{"formula": "cubic C", "sg": "Fd-3m, No. 227", "case": "uniaxial strain ε = +1.6% along [001]", "xc": "DFT (PBE)", "lowest q = 0 optical phonon frequency ν_opt (minus sign if imaginary) [1/cm]": 1276}
{"formula": "cubic Zr", "sg": "Fm-3m, No. 225", "lab value": "Zr (hexagonal, P63/mmc): Debye temperature = 288 K", "xc": "r2SCAN meta-GGA", "ΘD (elastic) [K]": 267.2}
{"formula": "SrSn2Sb2", "sg": "P-3m1", "xc": "PET-MAD-S 1.6 (machine-learned potential)", "stiffness matrix element C11 [GPa]": 45.87, "stiffness matrix element C12 [GPa]": 52.95, "stiffness matrix element C13 [GPa]": 17.67, "stiffness matrix element C33 [GPa]": 55.00, "stiffness matrix element C44 [GPa]": 14.95}
{"formula": "rhombohedral KNbO3", "sg": "R3m, No. 160", "case": "(0001) plane strained biaxially by -1.5%", "xc": "RPBE", "electron band mass [mₑ]": 1.12}
{"formula": "tetragonal TiVC2", "sg": "P4/mmm, No. 123", "case": "constrained to the TiNbC2 lattice", "xc": "r2SCAN meta-GGA", "density of states N(E) averaged over approximately EF ± 0.2 eV [states/eV per atom]": 0.495, "average vF [10⁵ m/s]": 3.949}
{"formula": "tetragonal SrCu2GeAs", "sg": "I4mm, No. 107", "xc": "linear response in PBEsol", "electron-phonon coupling strength": 0.29}
{"formula": "rhombohedral Pd4SbTe7", "sg": "R3, No. 146", "xc": "vdW-DF-cx", "magnetization M [μB/atom]": 0.00}
{"formula": "orthorhombic Li2Rh3B2", "sg": "Pbam, No. 55", "xc": "r2SCAN meta-GGA", "magnetization M [μB/atom]": 0.00}
{"formula": "monoclinic MgFe3B8O16", "sg": "C2, No. 5", "xc": "r²SCAN+U", "calculated density [g/cm3]": 3.93, "energy relative to the most stable decomposition products [meV per atom]": 31}
{"formula": "cubic Cu3Ir", "sg": "Pm-3m, No. 221", "xc": "RPBE", "density of states N(E) averaged over approximately EF ± 0.4 eV [states/eV per atom]": 0.711}
{"formula": "cubic NiAsSe", "sg": "P213, No. 198", "xc": "PBEsol+DMFT at 600 K with a fixed double counting, paramagnetic", "DMFT-calculated electronic gap of the paramagnet [eV]": 0.0, "mass enhancement m*/m from DFT+DMFT": 1.3, "Sommerfeld coefficient γ per formula unit from DMFT [mJ/(mol K²)]": 5.0, "maximum instantaneous local moment along a single axis (DMFT) [Bohr magnetons]": 1.05, "largest screened local moment along one axis from paramagnetic DMFT [Bohr magnetons]": 0.1}
{"formula": "Li3Mn4Co5Ge4", "sg": "P-43m", "xc": "DFT (PBE)", "calculated density [g/cm3]": 7.23, "energy relative to the most stable decomposition products [meV per atom]": 64, "cohesive energy Ec [eV/atom]": 3.96, "DOS at EF [per eV per atom]": 0.58}
{"formula": "orthorhombic LuTaO4", "sg": "Pnna, No. 52", "lab value": "LuTaO4 (P2/c): volume = 11.92 Å³/atom (diffraction)", "xc": "r²SCANh", "V/N [Å^3/atom]": 11.7}
{"formula": "hexagonal SrAlSi", "sg": "P63/mmc, No. 194", "lab value": "SrAlSi (phase not stated): superconducting temperature = 5.1 K", "xc": "anisotropic Eliashberg theory in PBEsol", "superconducting transition temperature from anisotropic Eliashberg theory [K]": 3.0}
{"formula": "tetragonal AuCuAl4(100) surface", "sg": "I422, No. 97", "case": "film 6.1 angstroms in thickness", "xc": "DFT (PBE)", "remark": "doubtful: it includes the strain energy of another functional's geometry", "surface energy [J m⁻²]": 1.09}
{"formula": "GaSe", "sg": "P-6m2", "lab value": "highest zone-centre phonon = 307.8 cm⁻¹ (ε, single crystal, 298 K, A1', highest Raman-active mode, Raman scattering)", "xc": "r²SCAN+rVV10", "remark": "without LO-TO splitting", "maximum zone-center phonon frequency (no LO-TO splitting) [1/cm]": 310}
{"formula": "cubic VZn2", "sg": "Fd-3m, No. 227", "xc": "DFT (PBE)", "V/N [Å^3/atom]": 13.8}
{"formula": "tetragonal LaNiBN", "sg": "P4/nmm, No. 129", "lab value": "volume = 13.29 Å³/atom (diffraction)", "xc": "DFT (PBEsol)", "V/N [Å^3/atom]": 12.6}
{"formula": "orthorhombic K2GdF5", "sg": "Cmcm, No. 63", "xc": "r²SCAN+rVV10", "calculated smallest direct gap [eV]": 6.18}
{"formula": "Y2Rh3Si", "sg": "R-3m", "xc": "anisotropic Eliashberg theory in PBEsol", "superconducting transition temperature from anisotropic Eliashberg theory [K]": 0.7}
{"formula": "cubic Rb3AgCl4", "sg": "Pm-3m, No. 221", "xc": "DFT-LDA", "remark": "doubtful", "harmonic mean of the directional hole effective masses [mₑ]": 0.986}
{"formula": "tetragonal BaInAl3", "sg": "I4mm, No. 107", "xc": "r²SCAN, from the optical spectrum", "free-carrier plasma energy [eV]": 3.88}
{"formula": "tetragonal Na2BeSiO4", "sg": "I-4, No. 82", "xc": "r2SCAN meta-GGA", "remark": "without LO-TO splitting", "maximum zone-center phonon frequency (no LO-TO splitting) [1/cm]": 921}
{"formula": "B4 ZnO", "case": "neutral native Zn interstitial, zinc-rich, 36 atoms/cell", "xc": "DFT (PBE)", "remark": "doubtful: it includes the strain energy of another functional's geometry", "formation enthalpy [eV]": 3.96}
{"formula": "tetragonal TiAgAl2", "sg": "P4/mmm, No. 123", "xc": "DFT (PBEsol)", "room-temperature resistivity [μΩ·cm]": 30.0}
{"formula": "Al", "sg": "Fm-3m", "case": "+1% uniaxial strain along [110], other dimensions held", "lab value": "unstrained Al (Fm-3m): band gap = 0 eV (a metal, no gap)", "xc": "DFT (PBE)", "calculated bandgap energy [eV]": 0.00}
{"formula": "AlZrCSi", "sg": "P4/mmm", "xc": "MACE-MPA-0 (machine-learned potential)", "ΔEf [eV/atom]": 0.17}
{"formula": "hexagonal K2BaCaAs2", "sg": "P-6m2, No. 187", "xc": "a learned potential, harmonic, on a structure that the potential relaxed and DFT didn't", "lowest zone-center optical phonon frequency (MLIP, imaginary shown as negative) [1/cm]": 21, "maximum phonon frequency at Γ from a machine-learned interatomic potential (no NAC) [1/cm]": 168, "lowest phonon frequency at cell-doubling wavevectors from a machine-learning potential (negative if imaginary) [1/cm]": -51, "largest imaginary phonon frequency from a machine-learning potential (given as negative, 0 if none) [1/cm]": -51, "highest phonon frequency from a machine-learned interatomic potential [1/cm]": 197}
{"formula": "Br|Si3|H at −2% strain with 19.5×10¹² electrons per cm²", "xc": "r2SCAN meta-GGA", "electric-field-induced band gap shift [meV]": 28, "Vg [V]": 1.60, "capacitance-equivalent thickness t_CET [nm]": 1.41}
{"formula": "cubic ThIrAs", "sg": "P213, No. 198", "xc": "r2SCAN meta-GGA", "ΔEf [eV/atom]": -1.02}
{"formula": "brown phase BaNd2CuO5(211) surface", "xc": "r2SCAN meta-GGA", "remark": "may be polar", "surface energy [J m⁻²]": 1.27}
{"formula": "ThPa3", "sg": "Pm-3m", "xc": "DFT (PBE)", "ΔEf [eV/atom]": 0.06}